{"formula": "FeCu6GeS8", "sg": "F-43m", "xc": "DFT-r2SCAN", "compression modulus [GPa]": 84}
{"formula": "Pt2RuCr", "sg": "P4/mmm", "xc": "r²SCAN+SOC", "magnetic polarization J (spin only) [T]": 0.33}
{"formula": "AlRuVTi", "sg": "F-43m", "xc": "DFT-HSE06", "theoretical energy gap [eV]": 0.00}
{"formula": "CuNi2Zr2", "sg": "P4/mbm", "xc": "DFT-r2SCAN", "formation energy [eV per atom]": -0.33}
{"formula": "CaCuP2O7", "sg": "P21/c", "xc": "revPBE", "remark": "of the electrons alone, at long wavelengths", "n": 1.87, "birefringence Δn": 0.204}
{"formula": "RhLa3Ca", "sg": "Pm-3m", "xc": "DFT-r2SCAN", "remark": "metallic, and in good metals electrons carry most of the heat", "B/G": 3.27, "compressional wave velocity [km s⁻¹]": 3.25, "shear wave velocity [km s⁻¹]": 1.51, "Debye sound velocity vD [km s⁻¹]": 1.71, "Debye temperature θD [K]": 152, "minimum lattice thermal conductivity κ_min [W m-1 K-1]": 0.31}
{"formula": "Pt9Fe7", "sg": "I4/mmm", "xc": "EAM (force field)", "remark": "not the ground state; doubtful: it relaxed to a cell whose proportions differ from the given one's by over 8%", "compression modulus [GPa]": 228}
{"formula": "UMg2Na3Te6", "sg": "C2/m", "xc": "r²SCAN+rVV10", "Na phonon band center [cm-1]": 136, "Mg phonon band center [cm-1]": 166, "U phonon band center [cm-1]": 97, "Te phonon band center [cm-1]": 90}
{"formula": "BeCdTe2", "sg": "I-42d", "xc": "r²SCAN+rVV10", "modulus of rigidity (G) [GPa]": 24, "Young's modulus E [GPa]": 63}
{"formula": "film of hexagonal LaGa2(10-12) on cubic SrZrO3(100), fit 2", "xc": "r²SCAN+rVV10 with HSE06 band edges", "remark": "this method failed a lab check: a barrier's change between two metals on one substrate", "Schottky barrier Φn [eV]": 0.971, "Schottky barrier Φp [eV]": 3.88}
{"formula": "SnPd2Sr", "sg": "Pnma", "xc": "DFT-r2SCAN", "ε2^inter(0.5 eV)": 57, "ε2^inter(0.75 eV)": 27, "ε2^inter(1 eV)": 19, "ε2^inter(1.25 eV)": 16, "ε2^inter(1.5 eV)": 14, "ε2^inter(2 eV)": 18}
{"formula": "Ta2La3N6", "sg": "I4/mmm", "xc": "DFT-r2SCAN", "median phonon energy weighted by contribution to the resistivity at 77 K [meV]": 13}
{"formula": "Sc2GeO5", "sg": "I4_1/amd", "xc": "DFT-r2SCAN", "atomic volume [Å³/atom]": 13.3, "expt.": "Sc2GeO5 (C2/c): volume 12.69 Å³/atom (diffraction)"}
{"formula": "Np2H2BrCl3", "sg": "Pm", "xc": "r²SCAN+rVV10", "theoretical smallest direct gap [eV]": 1.72, "theoretical Eg^SOC [eV]": 1.51}
{"formula": "PdLa5Te2", "sg": "Pbam", "xc": "r²SCAN+rVV10", "total magnetic moment per atom [Bohr magnetons per atom]": 0.00}
{"formula": "NiSc5", "sg": "C2/m", "xc": "DFT-r2SCAN", "C11 [GPa]": 123, "C12 [GPa]": 38.9, "C13 [GPa]": 31.7, "C22 [GPa]": 131, "C23 [GPa]": 43.6, "C33 [GPa]": 97.8}